Calculated properties

Crystal; Symmetry; Functional; V/N [A^3/atom]; expt.
ThCaB2N4; R32, No. 155; r²SCAN; 12; -
KTP-type TlTiO5P; -; r²SCAN; 14; volume 13.72 Å³/atom (293 K, diffraction)